Computed values

1. monoclinic AsS2 [P21]: r2SCAN+rVV10 lattice thermal conductivity κ_a at 300 K from r2SCAN BTE calculations 1.68 W/(m K), κ_lat,b (300 K, BTE, r2SCAN) 1.21 W/(m K), lattice thermal conductivity κ_L in the c direction at 300 K from the phonon BTE with the r2SCAN functional 1.93 W/(m K), Λ_50 at 300 K (phonon BTE, r2SCAN) 25.2 nm, lattice contribution to the thermal conductivity at 300 K (directional average, single isotope per element, r2SCAN + BTE) 1.69 W/(m K), four-phonon contribution to the total scattering rate of heat-carrying phonons at 300 K (BTE, r2SCAN) 6.2 %
2. orthorhombic Al3GaO6 [Pna21]: r2SCAN meta-GGA lattice thermal conductivity κ_a at 300 K from r2SCAN BTE calculations 7.84 W/(m K), κ_lat,b (300 K, BTE, r2SCAN) 6.05 W/(m K), lattice thermal conductivity κ_L in the c direction at 300 K from the phonon BTE with the r2SCAN functional 5.18 W/(m K), Λ_50 at 300 K (phonon BTE, r2SCAN) 39.4 nm, lattice contribution to the thermal conductivity at 300 K (directional average, single isotope per element, r2SCAN + BTE) 6.41 W/(m K), four-phonon contribution to the total scattering rate of heat-carrying phonons at 300 K (BTE, r2SCAN) 14.2 %
3. Tl2SnO3 [Pnma]: r2SCAN meta-GGA lattice thermal conductivity κ_a at 300 K from r2SCAN BTE calculations 0.73 W/(m K), κ_lat,b (300 K, BTE, r2SCAN) 3.22 W/(m K), lattice thermal conductivity κ_L in the c direction at 300 K from the phonon BTE with the r2SCAN functional 0.45 W/(m K), Λ_50 at 300 K (phonon BTE, r2SCAN) 5.2 nm, lattice contribution to the thermal conductivity at 300 K (directional average, single isotope per element, r2SCAN + BTE) 1.48 W/(m K), four-phonon contribution to the total scattering rate of heat-carrying phonons at 300 K (BTE, r2SCAN) 14.5 %
4. orthorhombic InLiS2: r2SCAN+rVV10 lattice thermal conductivity κ_a at 300 K from r2SCAN BTE calculations 5.92 W/(m K), κ_lat,b (300 K, BTE, r2SCAN) 6.10 W/(m K), lattice thermal conductivity κ_L in the c direction at 300 K from the phonon BTE with the r2SCAN functional 7.29 W/(m K), Λ_50 at 300 K (phonon BTE, r2SCAN) 101.6 nm, lattice contribution to the thermal conductivity at 300 K (directional average, single isotope per element, r2SCAN + BTE) 6.48 W/(m K), four-phonon contribution to the total scattering rate of heat-carrying phonons at 300 K (BTE, r2SCAN) 12.0 %; vs lab value: thermal conductivity = 0.076 W/(cm K), thermal conductivity = 7.6 W/(m K) (along c, 300 K)
5. orthorhombic SnZn2GeN4 [Pmn21]: r2SCAN meta-GGA lattice thermal conductivity κ_a at 300 K from r2SCAN BTE calculations 47.48 W/(m K), κ_lat,b (300 K, BTE, r2SCAN) 39.21 W/(m K), lattice thermal conductivity κ_L in the c direction at 300 K from the phonon BTE with the r2SCAN functional 47.36 W/(m K), Λ_50 at 300 K (phonon BTE, r2SCAN) 384.6 nm, lattice contribution to the thermal conductivity at 300 K (directional average, single isotope per element, r2SCAN + BTE) 48.19 W/(m K), four-phonon contribution to the total scattering rate of heat-carrying phonons at 300 K (BTE, r2SCAN) 3.4 %
6. trigonal ZrS2 [P-3m1]: r2SCAN+rVV10 lattice thermal conductivity κ_a at 300 K from r2SCAN BTE calculations 16.69 W/(m K), κ_lat,b (300 K, BTE, r2SCAN) 16.69 W/(m K), lattice thermal conductivity κ_L in the c direction at 300 K from the phonon BTE with the r2SCAN functional 3.46 W/(m K), Λ_50 at 300 K (phonon BTE, r2SCAN) 77.8 nm, lattice contribution to the thermal conductivity at 300 K (directional average, single isotope per element, r2SCAN + BTE) 12.45 W/(m K), four-phonon contribution to the total scattering rate of heat-carrying phonons at 300 K (BTE, r2SCAN) 6.8 %; vs lab value: thermal conductivity = 2.22 W/(m K)
7. triclinic Cd3Ag6Sb4Se9S3 [P1]: r2SCAN meta-GGA lattice thermal conductivity κ_a at 300 K from r2SCAN BTE calculations 0.45 W/(m K), κ_lat,b (300 K, BTE, r2SCAN) 0.44 W/(m K), lattice thermal conductivity κ_L in the c direction at 300 K from the phonon BTE with the r2SCAN functional 0.41 W/(m K), Λ_50 at 300 K (phonon BTE, r2SCAN) 33.6 nm, lattice contribution to the thermal conductivity at 300 K (directional average, single isotope per element, r2SCAN + BTE) 0.44 W/(m K), four-phonon contribution to the total scattering rate of heat-carrying phonons at 300 K (BTE, r2SCAN) 26.6 %
8. triclinic Al4Y4O11 [P1]: r2SCAN meta-GGA lattice thermal conductivity κ_a at 300 K from r2SCAN BTE calculations 9.28 W/(m K), κ_lat,b (300 K, BTE, r2SCAN) 7.57 W/(m K), lattice thermal conductivity κ_L in the c direction at 300 K from the phonon BTE with the r2SCAN functional 10.41 W/(m K), Λ_50 at 300 K (phonon BTE, r2SCAN) 97.9 nm, lattice contribution to the thermal conductivity at 300 K (directional average, single isotope per element, r2SCAN + BTE) 9.09 W/(m K), four-phonon contribution to the total scattering rate of heat-carrying phonons at 300 K (BTE, r2SCAN) 2.9 %
9. tetragonal AlZn2CuTe4 [I-42m]: r2SCAN+rVV10 lattice thermal conductivity κ_a at 300 K from r2SCAN BTE calculations 12.64 W/(m K), κ_lat,b (300 K, BTE, r2SCAN) 12.64 W/(m K), lattice thermal conductivity κ_L in the c direction at 300 K from the phonon BTE with the r2SCAN functional 12.28 W/(m K), Λ_50 at 300 K (phonon BTE, r2SCAN) 223.5 nm, lattice contribution to the thermal conductivity at 300 K (directional average, single isotope per element, r2SCAN + BTE) 12.86 W/(m K), four-phonon contribution to the total scattering rate of heat-carrying phonons at 300 K (BTE, r2SCAN) 16.3 %
10. arsenopyrite-type RhP2 [P21/c]: r2SCAN meta-GGA lattice thermal conductivity κ_a at 300 K from r2SCAN BTE calculations 40.54 W/(m K), κ_lat,b (300 K, BTE, r2SCAN) 46.21 W/(m K), lattice thermal conductivity κ_L in the c direction at 300 K from the phonon BTE with the r2SCAN functional 44.90 W/(m K), Λ_50 at 300 K (phonon BTE, r2SCAN) 157.3 nm, lattice contribution to the thermal conductivity at 300 K (directional average, single isotope per element, r2SCAN + BTE) 43.48 W/(m K), four-phonon contribution to the total scattering rate of heat-carrying phonons at 300 K (BTE, r2SCAN) 1.7 %
11. rhombohedral ZnCd4Te5 [R3m]: r2SCAN+rVV10 lattice thermal conductivity κ_a at 300 K from r2SCAN BTE calculations 3.72 W/(m K), κ_lat,b (300 K, BTE, r2SCAN) 3.72 W/(m K), lattice thermal conductivity κ_L in the c direction at 300 K from the phonon BTE with the r2SCAN functional 3.54 W/(m K), Λ_50 at 300 K (phonon BTE, r2SCAN) 102.9 nm, lattice contribution to the thermal conductivity at 300 K (directional average, single isotope per element, r2SCAN + BTE) 3.71 W/(m K), four-phonon contribution to the total scattering rate of heat-carrying phonons at 300 K (BTE, r2SCAN) 28.5 %
12. rhombohedral Ni3NaK2H9 [R-3m]: r2SCAN meta-GGA (remark: without scattering by spins) lattice thermal conductivity κ_a at 300 K from r2SCAN BTE calculations 6.51 W/(m K), κ_lat,b (300 K, BTE, r2SCAN) 6.51 W/(m K), lattice thermal conductivity κ_L in the c direction at 300 K from the phonon BTE with the r2SCAN functional 12.15 W/(m K), lattice contribution to the thermal conductivity at 300 K (directional average, single isotope per element, r2SCAN + BTE) 8.70 W/(m K), r2SCAN Boltzmann-transport lattice thermal conductivity κ_l along the best-conducting direction at 300 K 12.15 W/(m K)